## rhombohedral CsPrS₂ in R3̄m
r2SCAN+rVV10 results
single-crystal elastic constant C11: 79.9 GPa
single-crystal elastic constant C12: 23.3 GPa
single-crystal elastic constant C13: 26.0 GPa
single-crystal elastic constant C33: 78.4 GPa
single-crystal elastic constant C44: 25.0 GPa
single-crystal elastic constant C14: 9.9 GPa

## Mg2ScNbO6 in R3
DFT (r2SCAN) results
calculated nonpolar reference bandgap: 3.94 eV

## TlAlS2 in I-4m2
DFT (r2SCAN) results
formation energy: -0.99 eV per atom

## orthorhombic YBO₂Se in Cmc2₁, O monovacancy (V_O), 4a site at (0, 0.03, 0.08)
r2SCAN with HSE06 band edges results
(1-/0) charge transition level above the VBM: 3.09 eV
(1-/0) charge transition level below the CBM: 0.19 eV

## BaAu2SiSeS3 in P1
hybrid DFT (HSE06) results
calculated bandgap energy: 1.61 eV

## rhombohedral LuSF in R3̄m, calculated at 300 K
DFT (r2SCAN) results
lattice thermal conductivity: 5.7 W/m-K
isotopically pure lattice thermal conductivity: 5.7 W/m-K
κ_lat (grain size 100 nm): 3.8 W/m-K
phononic thermal diffusivity: 2.8 mm²/s
C_V: 2.03 MJ/(m³ K)
heat-capacity-weighted anharmonic linewidth-to-frequency ratio in percent: 3.3

## cubic U₃Rh₄Sn₁₃ in Pm3̄n
DFT (r2SCAN) results
cell volume per atom: 22.9 A^3/atom

## orthorhombic Sr₄RhTaO₈ in Cmmm
DFT (r2SCAN) results
static dielectric constant κ: 18.1

## cubic ordered KCd₀.₅Zn₀.₅F₃ in Fm3̄m
DFT (r2SCAN) results
K 3p PDOS per atom integrated over occupied states: 6.0
occupied K 3p band center relative to the valence band maximum: -11.22 eV
Cd 4d PDOS per atom integrated over occupied states: 9.9
occupied Cd 4d band center relative to the valence band maximum: -5.62 eV
Zn 3d PDOS per atom integrated over occupied states: 10
occupied Zn 3d band center relative to the valence band maximum: -3.04 eV

## monoclinic TiAu₂Zn₃ in C2/m
DFT (r2SCAN) results
density of electronic states at ε_F: 0.35 per eV per atom

## cubic inverse Heusler Mn₂RhGa
DFT (r2SCAN) results
formation energy: -0.43 eV per atom

## orthorhombic BaGa₂Te₄ in Cccm
r2SCAN + SOC results
remark: The undoped crystal's own electrons and holes change the coefficient by 10 μV/K or more up to 10¹⁸ per cm³ at 600 K and up to 10¹⁹ at 900 K, and the second set's often at heavier doping and lower temperature too. Those values, of which some even have their sign reversed, hang on the gap, and on giving electrons and holes the same relaxation time. r2SCAN usually makes a gap too narrow. HSE06 gives these bands a gap of 0.95 eV
S_a (undoped, 300 K): -419 μV/K
S_a (undoped, 600 K): -207 μV/K
S_a (undoped, 900 K): -141 μV/K
undoped b-axis Seebeck coefficient at room temperature: -611 μV/K
undoped b-axis Seebeck coefficient at 600 K: -309 μV/K
undoped b-axis Seebeck coefficient at 900 K: -215 μV/K

## Ca4Ir2Pt2C3N in Fmmm
optB86b-vdW results
average DOS within approximately ±0.4 eV of the Fermi level: 0.405 states/eV per atom

## orthorhombic Ag₂HgSiS₄ in Pmn2₁
DFT (r2SCAN) results
remark: signs depend on the cell's orientation
piezoelectric coefficient d15: -23.4 pC/N
piezoelectric coefficient d24: -19.3 pC/N
piezoelectric coefficient d31: -0.8 pC/N
piezoelectric coefficient d32: -12.0 pC/N
piezoelectric coefficient d33: 12.3 pC/N

## Bi7Ta3O18 in P1
DFT (r2SCAN) results
energy offset between the first and second valence bands: 0.07 eV

## tetragonal Ag₂HgSnTe₄ in I4̄2m
TASK results
calculated energy difference ΔE_g between the smallest direct and fundamental band gaps in TASK: 0.00 eV

## trigonal ordered Mg₀.₅Zn₀.₅O in P3m1
DFT (r2SCAN) results
K/μ: 2.95
longitudinal sound velocity v_L: 6.81 km/s
transverse sound velocity: 3.29 km/s
Debye-averaged speed of sound: 3.70 km/s
T_D: 484 K
lower limit of lattice thermal conductivity: 1.4 W/m-K

## monoclinic CrCoRu in P2₁/m
DFT (r2SCAN) results
Cr magnetic moment: 2.36 μ_B
Co magnetic moment: -1.72 μ_B
Ru magnetic moment: -0.70 μ_B

## rhombohedral SrBiO₃ in R3̄
DFT (r2SCAN) results
D(E_F) with spin-orbit interaction: 0.07 per eV per atom

## Mg3HgTe4 in I-42m, temperature: 600, bands: hse06, carriers: holes, doping: 19
r2SCAN's bands fitted to HSE06's (with spin-orbit coupling) results
E_g of the adopted band structure in HSE06 with spin-orbit interaction: 2.03 eV

## Ga2SbBi in P-4m2, neutral Bi vacancy, 32-atom cell, from the pure elements
SOGGA results
remark: doubtful
defect formation energy: 1.78 eV

## tetragonal YPt₃As in I4mm
DFT (r2SCAN) results
imaginary part of the interband dielectric function at 3 eV: 13
imaginary part of the interband dielectric function at 5 eV: 7.5

## Na2CaHfTe4 in P2/m, -2.4% biaxial strain in the (001) plane
rev-vdW-DF2 results
cell volume per atom: 29.2 A^3/atom

## trigonal Na₃AmSb₂ in P3̄m1
r2SCAN+rVV10 results
D(E_F) with spin-orbit interaction: 0.51 per eV per atom

## monoclinic LiUBrF₄ in C2/m
r2SCAN+U results
energy above the convex hull: 35 meV/atom
crystal density: 5.28 g cm⁻³

## hexagonal Zn₂Cr₃O₈ in P6₃mc, calculated at 600 K
r2SCAN+U results
cubic force at classical thermal amplitudes (% of harmonic): 21
100 × τ_4ph⁻¹/τ_total⁻¹ for heat-carrying modes: 11
wave-like tunneling share of κ_L in percent: 19

## tetragonal TiHfCN in P4/mmm
DFT-PBEsol results
average DOS within approximately ±0.4 eV of the Fermi level: 0.283 states/eV per atom

## orthorhombic InVO₄ in Cmcm
HSE06+BSE results
E_b^exc of the direct-exciton ground state: 1.092 eV
lowest bright exciton energy: 3.760 eV
refractive index at 589 nm including excitonic effects: 2.089

## monoclinic Na₂LiBO₃ in C2
r2SCAN shifted to the HSE06 gap results
E_onset (direct absorption, α = 1/μm): 6.24 eV
calculated blueshift of the absorption onset from the bandgap: 0.80 eV
E_onset (direct absorption, α = 10/μm): 7.27 eV
direct optical absorption coefficient α at λ = 589 nm: 0.00 per μm
ideal PCE at 0.5 μm absorber thickness (direct transitions only): 0.0 %

## monoclinic Ba₂BiSbO₆(311̄) surface, O-terminated, with O and O beneath, from the bulk band edges
DFT (r2SCAN) results
CBM depth below vacuum: 2.86 eV

## 4H-SiC, +4.5% [0001]/[11̄00] shear strain
DFT (LDA) results
remark: without LO-TO splitting
ω_max(Γ): 917 1/cm
measured: unstrained SiC (3-layer polytype, F-43m): highest zone-centre phonon 795 cm⁻¹ (Raman)

## trigonal PdF₃ in P321, calculated at 300 K
DFT (r2SCAN) results
a-axis κ_ph within one 100 nm crystallite: 1.5 W/m-K
b-axis κ_ph within one 100 nm crystallite: 1.5 W/m-K
intragranular κ_lat along the c axis (grain size 100 nm): 2.4 W/m-K